[r2SCAN meta-GGA] zincblende zinc monosulfide, Sn diffusing interstitially, q=0 (remark: The lowest form's or the saddle's largest moves, in the smaller cell and then in HSE06, add up to over 0.8 Å, so HSE06's value is less sure): migration barrier (in all three dimensions) = 0.65 eV
[HSE06 hybrid DFT] Rb6CdF8 (space group #225): calculated band gap = 6.47 eV
[r2SCAN meta-GGA] SrScSi4N7 (space group #186): mean electron effective mass = 1.20 m_e
[r2SCAN meta-GGA] Nb12PtZn3 (space group #47): states at the Fermi level per eV per atom of its element (Nb 4d) = 1.12, states at the Fermi level per eV per atom of its element (Pt 5d) = 0.27, states at the Fermi level per eV per atom of its element (Zn 3d) = 0.039
[HSE06 hybrid DFT] selenious anhydride(110) slab (space group #135), top layer half a plane of O, then Se, from the bulk band edges: surface electron affinity = 3.33 eV
[r2SCAN+rVV10] C18H30Br2N6O8 (space group #2): mean Bader basin volume (C) = 8.8 Å³, mean Bader basin volume (H) = 4.1 Å³, mean Bader basin volume (O) = 17.4 Å³, mean Bader basin volume (N) = 11.7 Å³, mean Bader basin volume (Br) = 38.3 Å³
[r2SCAN meta-GGA] Ho2Pt6B (space group #166): volume = 16.2 Å³/atom
[HSE06+D3(BJ)] PdGeTe4 (space group #10) (remark: doubtful: it includes the strain energy of another functional's geometry): formation energy = -0.15 eV/atom
[r2SCAN meta-GGA] SrAgAl2 (space group #160): unscreened plasma energy of free electrons = 4.75 eV, least unscreened plasma energy over polarisations = 4.00 eV, lowest plasmon = 10.60 eV, plasmonic quality −ε1/ε2 at 633 nm = 0.28, sunlight absorbed by an opaque piece = 43 %, daylight through a 10 nm film = 36 %
[r2SCAN+rVV10] amorphous Te-As-Ge (36 at.% As and 24 at.% Ge, balance Te) (remark: a learned potential made the glass; this method failed its lab check; its conductivities tend to be low): Allen-Feldman thermal conductivity at 300 K = 0.141 W/(m K), thermal diffusivity at 300 K = 0.109 mm²/s
[HSE06 hybrid DFT] pyrite-type zinc dioxide, Fe_{Zn} center, x_Fe = 12.5% (remark: doubtful: the run may have ended in a false, metastable or unconverged electronic or spin state): calculated widest gap near the Fermi level = 2.918 eV, calculated gap between filled and empty levels = 2.918 eV, net spin moment of the cell = 2 μB, largest spin moment on one atom = 1.911 μB; vs experimental value: ZnO2 (Pa-3): band gap 4.6 eV (nanostructure, optical absorption)
[r2SCAN meta-GGA] SnO(SeO3) (space group #46): electron mass (along a) = 0.45 m_e, electron mass (along c) = 0.81 m_e, electron mass (along b) = 1.2 m_e
[r2SCAN meta-GGA] Zn2As2O7 (space group C2/m): formation energy = -1.47 eV/atom
[r2SCAN meta-GGA] Mn3Pd5Sn2 (space group #166): shear modulus = 32 GPa, Young's modulus = 90 GPa
[r2SCAN meta-GGA] TiCrFeAl (space group #216): Curie temperature = 1350 K, mean field temperature = 1640 K, Curie Weiss temperature = 1640 K, magnon bandwidth = 375 meV, spin wave stiffness = 955 meV Å², exchange stiffness = 22 pJ/m
[r2SCAN meta-GGA] D019 Ni3Sn, Au_{Sn} center, 1 of 6 replaced: density of states within about 0.4 eV of the Fermi level = 1.140 states/eV per atom
[r2SCAN meta-GGA] TaNi2Ir (space group #38) (remark: metallic, and in good metals electrons carry most of the heat): bulk over shear modulus = 2.36, longitudinal sound speed = 5.28 km/s, transverse sound speed = 2.75 km/s, mean sound speed = 3.07 km/s, Debye temperature = 388 K, minimum lattice thermal conductivity = 1.1 W/(m K)
[r2SCAN+U shifted to the HSE06 gap] LiUBrF4 (space group C2/m): refractive index at long wavelengths = 1.65, electronic permittivity = 2.73, refractive index at 589 nm = 1.68, birefringence at long wavelengths = 0.148, birefringence at 589 nm = 0.168, Abbe number = 31
[r2SCAN+rVV10] C14H16CdN10O8 (space group #2): electron mass (at 28° from a) = 2.1 m_e, electron mass (at 23° from [1−1−1]) = 5.3 m_e, electron mass (at 23° from [01−1]) = 19 m_e
[r2SCAN meta-GGA] Cu2Zn2SiS2Cl2(310) slab (space group #119) (remark: perhaps lowered by a distortion): surface energy = 0.29 J/m2
[r2SCAN meta-GGA] Mn4AsP3 (space group #25): formation energy = -0.50 eV/atom
[r2SCAN meta-GGA] Y3Au2Ga4 (space group C2/m): nearest neighbours (Ga–Ga) = 2.55 Å, nearest neighbours (Au–Ga) = 2.59 Å, nearest neighbours (Y–Ga) = 2.98 Å, nearest neighbours (Y–Au) = 3.03 Å
[r2SCAN meta-GGA] AlB (space group #160): bulk modulus = 138 GPa
[r2SCAN + SOC] NaLi3V4O12 (space group #5): valence spin splitting = 0.00 meV, conduction spin splitting = 1 meV
[r2SCAN meta-GGA] CsNa2SbSe4 (space group #121): volume = 33.9 Å³/atom
[r2SCAN+DMFT at 600 K with a fixed double counting, paramagnetic] ZrVMo (space group Imma): paramagnet's gap by DMFT = 0.0 eV, mass enhancement by DMFT = 1.10
[MACE-MPA-0 (machine-learned potential)] Ti2PtPdGa2 (space group #187), external pressure of 12 GPa: volume = 14.3 Å³/atom
[r2SCAN meta-GGA] AgAu2Bi (space group #123): colour CIELAB (L*) = 83, colour CIELAB (a*) = 3, colour CIELAB (b*) = 2, colour CIELAB (C*) = 4
[dielectric-dependent PBE0] amorphous Ga2O3 on monolayer MoSe2 (remark: a learned potential made the glass; this method failed its lab check): calculated insulator gap = 4.686 eV
[r2SCAN+U] Ce6OsBr10 (space group #2): distance to the next valence band of its spin = 0.20 eV
[r2SCAN + SOC] CuSbOSe (space group #26): valence spin splitting = 0.00 meV, conduction spin splitting = 5 meV, conduction spin splitting coefficient α = 0.19 eV Å
[r2SCAN meta-GGA] ZnTe (space group F-43m), Fe migration by the interstitial mechanism, zinc-blende, charge +1, unpaired electrons: 3 (remark: The search reached its limit of time before it had tried every likely hop, so a lower path is likelier than usual): migration barrier (in all three dimensions) = 0.29 eV